Computed values

cesium chromium zirconium oxide CsCr₂ZrO₈ (P-3m1) by hybrid DFT (HSE06) => sizes of the largest moments within atomic spheres (Cr) 0.65 μB
NiSO4·H2O (C2/c) by hybrid DFT (HSE06) => sizes of the largest moments within atomic spheres (Ni) 1.75 μB
calcium manganese chloride Ca₅MnCl₁₂ (C2/m) by hybrid DFT (HSE06) => sizes of the largest moments within atomic spheres (Mn) 4.54 μB
mercury manganese bromide Hg₃MnBr₈ (R-3m) by hybrid DFT (HSE06) => sizes of the largest moments within atomic spheres (Mn) 4.58 μB
tantalum molybdenum sulfide Ta₄MoS₈ (P-3m1) by hybrid DFT (HSE06) => sizes of the largest moments within atomic spheres (Ta) 0.38 μB, sizes of the largest moments within atomic spheres (Mo) 0.26 μB
Sr7Re4O19 (C2/m) by hybrid DFT (HSE06) => sizes of the largest moments within atomic spheres (Re) 0.42 μB
barium chromium zirconium oxide Ba₃Cr₂ZrO₉ (C2) by hybrid DFT (HSE06) => sizes of the largest moments within atomic spheres (Cr) 1.68 μB
KIrV2O8 (C2/m) by hybrid DFT (HSE06) => sizes of the largest moments within atomic spheres (Ir) 0.89 μB, sizes of the largest moments within atomic spheres (O) 0.11 μB
potassium magnesium manganese chloride K₃MgMn₂Cl₉ (P-3m1) by hybrid DFT (HSE06) => sizes of the largest moments within atomic spheres (Mn) 4.45 μB
C9H12CuN4O6 (P-1) by hybrid DFT (HSE06) => sizes of the largest moments within atomic spheres (Cu) 0.75 μB
C10H14MnO12 (C2/c) by hybrid DFT (HSE06) => sizes of the largest moments within atomic spheres (Mn) 4.28 μB
15R-barium manganese trioxide (R-3m) by hybrid DFT (HSE06) => sizes of the largest moments within atomic spheres (Mn) 2.62 μB [expt.: BaMnO3 (P63/mmc): ordered moment 1.31 μB (for Mn, 1.7 K, neutron powder diffraction)]
Mo2O5 (I-4) by hybrid DFT (HSE06) => sizes of the largest moments within atomic spheres (Mo) 1.00 μB, sizes of the largest moments within atomic spheres (O) 0.11 μB
Ag₃PbBr₂F₆ (C2/m) by hybrid DFT (HSE06) => sizes of the largest moments within atomic spheres (Ag) 0.33 μB, sizes of the largest moments within atomic spheres (Br) 0.14 μB
SrLaMnRuO₆ (Pc) by hybrid DFT (HSE06) => sizes of the largest moments within atomic spheres (Mn) 4.06 μB, sizes of the largest moments within atomic spheres (Ru) 1.52 μB
strontium cobalt fluoride SrCoF₅ (C2/c) by hybrid DFT (HSE06) => sizes of the largest moments within atomic spheres (Co) 3.16 μB, sizes of the largest moments within atomic spheres (F) 0.15 μB
double perovskite BaPrMn₂O₆ by hybrid DFT (HSE06) (remark: 4f moments left out) => sizes of the largest moments within atomic spheres (Mn) 3.14 μB
magnesium cobalt oxide Mg₂Co₃O₈ (P6₃mc) by hybrid DFT (HSE06) => sizes of the largest moments within atomic spheres (Co) 0.82 μB, sizes of the largest moments within atomic spheres (O) 0.18 μB
cesium sodium silver fluoride Cs₃NaAg₂F₉ (P-3m1) by hybrid DFT (HSE06) => sizes of the largest moments within atomic spheres (Ag) 0.76 μB, sizes of the largest moments within atomic spheres (F) 0.21 μB
barium iron zirconium oxide Ba₃Fe₂ZrO₈ (P-3m1) by hybrid DFT (HSE06) => sizes of the largest moments within atomic spheres (Fe) 3.67 μB, sizes of the largest moments within atomic spheres (O) 0.26 μB
ZnCoGe₂O₆ (P-1) by hybrid DFT (HSE06) => sizes of the largest moments within atomic spheres (Co) 2.63 μB
Tl2Cu3(SeO3)6 (P-1) by hybrid DFT (HSE06) => sizes of the largest moments within atomic spheres (Cu) 0.77 μB
NaLiNbBr6 (P-31c) by hybrid DFT (HSE06) => sizes of the largest moments within atomic spheres (Nb) 0.70 μB
C10H20CuN2O6 (P21/c) by hybrid DFT (HSE06) => sizes of the largest moments within atomic spheres (Cu) 0.74 μB